DFT results

At the r2SCAN meta-GGA level, intermetallic Zr6PdPt (space group #139) shows a Zr-4d N(EF) per eV per Zr atom of 0.75, a Pd-4d N(EF) per eV per Pd atom of 0.12 and a Pt-5d N(EF) per eV per Pt atom of 0.17.
At the r²SCAN+rVV10 level, potassium amide (space group #11) shows a calculated monolayer energy gap of 2.82 eV.
According to HSE06 hybrid DFT, FeClF6 (space group #4) has a calculated band-gap energy of 5.05 eV.
According to r2SCAN meta-GGA, VInPF6 (space group P3) has a lowest q = 0 optical phonon frequency ν_opt (minus sign if imaginary) of 66.95 1/cm.
According to HSE06 hybrid DFT, FrH4I3 (space group C2/m) has a calculated band-gap energy of 2.43 eV.
According to r2SCAN meta-GGA, intermetallic Ca2Au5Sn (space group #107) has an average Bader charge of Ca of 1.47 e, an average Bader charge of Au of -0.69 e and an average Bader charge of Sn of 0.54 e.
At the r2SCAN meta-GGA level, Y3CS2 (space group #71) shows a shortest Y–C distance of 2.50 Å and a shortest Y–S distance of 2.73 Å.
At the r²SCAN+rVV10 level, potassium hexabromorhenate (space group #12) shows a shortest Re–Br distance of 2.52 Å and a shortest K–Br distance of 3.31 Å.
According to HSE06+BSE, BeCN2 (space group #119) ((001) biaxial strain, ε = +3%) has an EB of the lowest-lying direct exciton of 1.117 eV and a real part of the complex refractive index at 589 nm with excitonic effects of 1.987.
At the r²SCAN+D3(BJ)-ATM level, C26H12F2N2O4 (space group #14) (at 0.5 GPa) shows a volume per atom of 9.8 Å^3/atom. In experiments on C26H12F2N2O4 (P21/c) at ambient pressure, the volume is 10.64 Å³/atom (295 K, diffraction).
At the r2SCAN meta-GGA level, intermetallic Ni2Pt3Cu (space group #123) shows a reflectivity at 450 nm of 63 %, a reflectivity at 550 nm of 66 %, a reflectivity at 633 nm of 71 % and a reflectivity at 650 nm of 71 %.
At the r2SCAN meta-GGA level, YSc3Ni2 (space group C2/m) shows an Y-4d N(EF) per eV per Y atom of 0.66, a Sc-3d N(EF) per eV per Sc atom of 0.70 and a Ni-3d N(EF) per eV per Ni atom of 0.43.
According to r2SCAN meta-GGA, SrRuTaO6 (strontium ruthenium tantalum oxide) (space group #149) has an energy above the hull (EAH) of 51 meV atom⁻¹, an energy of cohesion of 6.11 eV/atom, a calculated density of 6.08 g/cc and a DFT+SOC formation energy of -2.429 eV/atom.
According to r²SCAN+rVV10, Sn4AsSe3 (space group #139) has an elastic stiffness constant C11 of 134 GPa, an elastic stiffness constant C12 of 35.5 GPa, an elastic stiffness constant C13 of 17.5 GPa, an elastic stiffness constant C33 of 129 GPa, an elastic stiffness constant C44 of 15.8 GPa and an elastic stiffness constant C66 of 15.9 GPa.
At the DFT-LDA level, Mo2WS2Te4 (space group #156) (remark: doubtful: the gap is so narrow that the bands may be crossed or inverted) shows a calculated direct band gap of 0.118 eV.
At the r²SCAN+U level, Mn2MgCuBa2F14 (space group #2) shows a hole effective mass along the a axis of 7.0 m_0.
According to r2SCAN meta-GGA, HP2-silicon disulfide (100) (space group #14) (terminated by half a plane of Si, with 0.5 S (out of 2 S), 1.5 S (out of 2 S), half a plane of Si and S beneath) has an E − E_VBM of occupied surface states of 0.20 eV and a direction-averaged surface stress (tensile positive) of 0.1 N/m.
According to Eliashberg theory (on r²SCAN's linear response, with PBEsol's spin-orbit correction), HfTaN (hafnium tantalum nitride) (space group #129) has an electronic heat capacity coefficient calculated with r2SCAN, after any correction for spin-orbit interaction of 5.12 mJ/(mol K²), an anisotropic Eliashberg Tc (r2SCAN, with any spin-orbit correction) of 5.5 K, a dimensionless e-ph coupling constant of 0.65, an isotropic Eliashberg Tc of 4.1 K, a spread of the SC gap Δ(k) over the FS (r2SCAN, incl. any SOC correction) of 96 % and an intrinsic London penetration depth from r²SCAN, with any correction for spin-orbit coupling of 53 nm.
According to r²SCAN+rVV10, diphosphorus triselenide (space group #14) has an elastic stiffness constant C11 of 25.4 GPa, an elastic stiffness constant C12 of 2.1 GPa, an elastic stiffness constant C13 of 24.7 GPa, an elastic stiffness constant C22 of 27.7 GPa, an elastic stiffness constant C23 of 9.3 GPa and an elastic stiffness constant C33 of 94.5 GPa.
According to r2SCAN meta-GGA, AuSiAs (space group C2) has an average on-site force constant of Au of 174 N/m, an average on-site force constant of Si of 200 N/m and an average on-site force constant of As of 192 N/m.
According to HSE06 hybrid DFT, Mn2BaAs2O (space group #123) has a net magnetic moment μ of 0.00 μB per atom.
At the r2SCAN meta-GGA level, Ca2NiCu3Ge4 (calcium nickel copper germanide) (space group #115) shows an elastic stiffness constant C11 of 134 GPa, an elastic stiffness constant C12 of 51.3 GPa, an elastic stiffness constant C13 of 78.7 GPa, an elastic stiffness constant C33 of 136 GPa, an elastic stiffness constant C44 of 32.1 GPa and an elastic stiffness constant C66 of 34.5 GPa.
At the r2SCAN meta-GGA level, Al3Ga2P2Sb3 (space group #160) shows a lowest q = 0 optical phonon frequency ν_opt (minus sign if imaginary) of 38.56 1/cm, an average κL at 300 K of 24.26 W m-1 K-1, a lattice thermal conductivity perpendicular to the c axis at 300 K of 28.20 W m-1 K-1 and a directionally averaged lattice thermal conductivity at 300 K without isotope scattering of 24.79 W m-1 K-1.
At the r²SCAN+rVV10 level, monoclinic MgWO4 (010) covered by rhombohedral Ni3C (01-12) (remark: this method failed a lab check: work of separation) shows a work of interfacial separation of 1.39 J/m^2.
At the r2SCAN meta-GGA level, intermetallic PtCu2AuZn4 (space group #25) shows a free-carrier plasma energy without interband screening of 7.64 eV, a lowest unscreened intraband plasma energy over electric-field directions of 6.48 eV, a lowest-energy plasmon of 11.93 eV, a quasi-static Q_LSPR (−ε1/ε2) at 633 nm of 1.9, a fraction of incident sunlight absorbed by an opaque specimen of 22 % and a daylight transmission at 10 nm thickness of 40 %.
According to r²SCAN with spin–orbit coupling, titanium tetrachloride (space group #14) has a SOC-corrected r2SCAN band gap of 3.61 eV.
According to r2SCAN meta-GGA, ThNbN3 (thorium niobium nitride) (space group #63) has an elastic stiffness constant C44 of 34.0 GPa, an elastic stiffness constant C55 of 81.7 GPa and an elastic stiffness constant C66 of 89.4 GPa.
At the r²SCAN with HSE06 band edges level, F on O's site in TbTaO4 (space group C2/c) (site 8f at 0.16 0.29 0.66) shows an unpaired electron number in the q = +1 state of 0.00, an unpaired electron number in the q = 0 state of 1 and an unpaired electron number in the q = -1 state of 0.00.
At the r²SCAN+U and HSE06 level, NiTiP2O8 (space group #146) shows an elastic stiffness constant C11 of 250 GPa, an elastic stiffness constant C12 of 114 GPa, an elastic stiffness constant C13 of 91.0 GPa, an elastic stiffness constant C33 of 209 GPa, an elastic stiffness constant C44 of 57.6 GPa and an elastic stiffness constant C14 of -2.3 GPa.
According to r²SCAN with HSE06 band edges, Yb_Na in monoclinic sodium antimony disulfide (in the growth regime where the defect forms most readily) (remark: further charges may be stable) has a formation energy at the VBM for charge state +2 of -0.61 eV, a formation energy at the VBM for charge state +1 of -0.20 eV and a formation energy at the VBM for charge state -1 of 2.21 eV.
At the GGA-PBEsol level, NbMoSi (niobium molybdenum silicide) (space group #62) (at 10 GPa) shows a D(E) averaged from about 0.4 eV below to about 0.4 eV above EF of 0.645 states/eV per atom.
At the HSE06 hybrid DFT level, Mg on Ti's site in amorphous TiO2 (remark: this method missed its lab check; a learned potential made the glass) shows a standard deviation over sites of the vertical charge transition level above the VBM, charge -1 to -2 of 0.15 eV.